Calculated properties

r2SCAN+D3(BJ) predicts that L12 Pt3In (Pm-3m) has a volume of 16.0 Å^3/atom. Experimentally, Pt3In (Pm-3m) has a volume of 15.86 Å³/atom (diffraction).